HSE06 run on molybdenum rhodium silicide (MoRh2Si) [P4/mmm] finished: volume = 13.3 Å³ per atom
r2SCAN run on intermetallic Sr2MgPd2 [Fdd2] finished: volume = 25.9 Å³ per atom
SevenNet-0 (machine-learned potential) run on Mn3Sn [Pm-3n] (remark: not the ground state) finished: volume = 14.1 Å³ per atom; vs experimental value: Mn3Sn (P63/mmc): volume 15.77 Å³/atom (diffraction)
r2SCAN run on La4CNF2 [P2/m] finished: volume = 18.9 Å³ per atom
PET-OMAD-S (machine-learned potential) run on InGeTe2 [R-3m] finished: volume = 27.3 Å³ per atom
MS0 run on AuBGeS4 [I-4] finished: volume = 19.5 Å³ per atom
r2SCAN run on manganese indium carbide (Mn3InC) [Pm-3m] finished: volume = 13.6 Å³ per atom
r2SCAN run on Cs2MoAs2O9 [P-1] finished: volume = 18.2 Å³ per atom